crystal & space group & method & remark & result & observed \\
\hline
La$_{3}$AlVS$_{7}$ & P6$_{3}$ & r²SCAN & - & max. phonon frequency 488 cm^-1; maximum ω$_{LO}$(Γ) 485 cm^-1; average phonon frequency ⟨ω⟩ 208 cm^-1; Debye temperature from the first moment of the phonon density of states 398 K; largest phonon band gap 68 cm^-1; ZPE 38.6 meV per atom & - \\
ScSe$_{2}$ & C2/m & r²SCAN & - & max. phonon frequency 302 cm^-1; maximum ω$_{LO}$(Γ) 302 cm^-1; average phonon frequency ⟨ω⟩ 157 cm^-1; Debye temperature from the first moment of the phonon density of states 301 K; largest phonon band gap 0 cm^-1; ZPE 29.1 meV per atom & - \\
Ge2Mn2Y & I4/mmm, no. 139 & r²SCAN & - & max. phonon frequency 280 cm^-1; average phonon frequency ⟨ω⟩ 166 cm^-1; Debye temperature from the first moment of the phonon density of states 319 K; largest phonon band gap 0 cm^-1; ZPE 30.9 meV per atom; specific heat at constant volume at 298 K 0.341 J/g·K & - \\
cobalt(II) antimonate & P4$_{2}$/mnm & r²SCAN+U & - & max. phonon frequency 793 cm^-1; average phonon frequency ⟨ω⟩ 396 cm^-1; Debye temperature from the first moment of the phonon density of states 760 K; largest phonon band gap 40 cm^-1; ZPE 73.6 meV per atom; specific heat at constant volume at 298 K 0.411 J/g·K & - \\
pyrochlore cadmium osmate & - & r²SCAN & - & max. phonon frequency 816 cm^-1; average phonon frequency ⟨ω⟩ 331 cm^-1; Debye temperature from the first moment of the phonon density of states 635 K; largest phonon band gap 55 cm^-1; ZPE 61.5 meV per atom; specific heat at constant volume at 298 K 0.301 J/g·K & Debye temperature 463 K (pyrochlore, single crystal, calorimetric, heat-pulse calorimetry) \\
GaAlO$_{3}$ & R32 & r²SCAN & - & max. phonon frequency 812 cm^-1; maximum ω$_{LO}$(Γ) 812 cm^-1; average phonon frequency ⟨ω⟩ 442 cm^-1; Debye temperature from the first moment of the phonon density of states 848 K; largest phonon band gap 0 cm^-1; ZPE 82.2 meV per atom & - \\
BaMnO3 & P63cm & r²SCAN+U & - & max. phonon frequency 684 cm^-1; maximum ω$_{LO}$(Γ) 676 cm^-1; average phonon frequency ⟨ω⟩ 342 cm^-1; Debye temperature from the first moment of the phonon density of states 656 K; largest phonon band gap 0 cm^-1; ZPE 63.6 meV per atom & BaMnO3 (15R hexagonal perovskite, R-3m): Debye temperature 358 K (ceramic, calorimetric, relaxation calorimetry) \\
Sr$_{2}$FeH$_{6}$ & Fm$\bar{3}$m & r²SCAN & - & max. phonon frequency 1668 cm^-1; average phonon frequency ⟨ω⟩ 770 cm^-1; Debye temperature from the first moment of the phonon density of states 1477 K; largest phonon band gap 496 cm^-1; ZPE 143.2 meV per atom; specific heat at constant volume at 298 K 0.439 J/g·K & - \\
Zn2SnO4 & Cmmm & r²SCAN & - & max. phonon frequency 733 cm^-1; maximum ω$_{LO}$(Γ) 733 cm^-1; average phonon frequency ⟨ω⟩ 340 cm^-1; Debye temperature from the first moment of the phonon density of states 652 K; largest phonon band gap 15 cm^-1; ZPE 63.2 meV per atom & - \\
Sr3Cu2O5 & Immm & r²SCAN & - & max. phonon frequency 566 cm^-1; maximum ω$_{LO}$(Γ) 566 cm^-1; average phonon frequency ⟨ω⟩ 265 cm^-1; Debye temperature from the first moment of the phonon density of states 509 K; largest phonon band gap 0 cm^-1; ZPE 49.4 meV per atom & - \\
Y$_{3}$NS$_{3}$ & Pnma & r²SCAN & - & max. phonon frequency 624 cm^-1; maximum ω$_{LO}$(Γ) 624 cm^-1; average phonon frequency ⟨ω⟩ 232 cm^-1; Debye temperature from the first moment of the phonon density of states 446 K; largest phonon band gap 88 cm^-1; ZPE 43.2 meV per atom & - \\
dibasic sodium phosphate & P2$_{1}$/c & r²SCAN & - & max. phonon frequency 2772 cm^-1; maximum ω$_{LO}$(Γ) 2772 cm^-1; average phonon frequency ⟨ω⟩ 570 cm^-1; Debye temperature from the first moment of the phonon density of states 1093 K; largest phonon band gap 1157 cm^-1; ZPE 106.0 meV per atom & - \\
Ruddlesden-Popper caesium tetrachlorocadmate & - & r²SCAN+rVV10 & - & max. phonon frequency 285 cm^-1; maximum ω$_{LO}$(Γ) 269 cm^-1; average phonon frequency ⟨ω⟩ 109 cm^-1; Debye temperature from the first moment of the phonon density of states 208 K; largest phonon band gap 8 cm^-1; ZPE 20.2 meV per atom & - \\
Mg$_{5}$CdO$_{6}$ & C2/m & r²SCAN & - & max. phonon frequency 684 cm^-1; maximum ω$_{LO}$(Γ) 684 cm^-1; average phonon frequency ⟨ω⟩ 358 cm^-1; Debye temperature from the first moment of the phonon density of states 686 K; largest phonon band gap 12 cm^-1; ZPE 66.5 meV per atom & - \\
V$_{3}$WSe$_{8}$ & Cm & r²SCAN+rVV10 & may be too low, without LO-TO splitting & max. phonon frequency 354 cm^-1 & - \\
Cu2CdO4 & I41/a & r²SCAN & - & max. phonon frequency 696 cm^-1; average phonon frequency ⟨ω⟩ 360 cm^-1; Debye temperature from the first moment of the phonon density of states 691 K; largest phonon band gap 56 cm^-1; ZPE 67.0 meV per atom; specific heat at constant volume at 298 K 0.437 J/g·K & - \\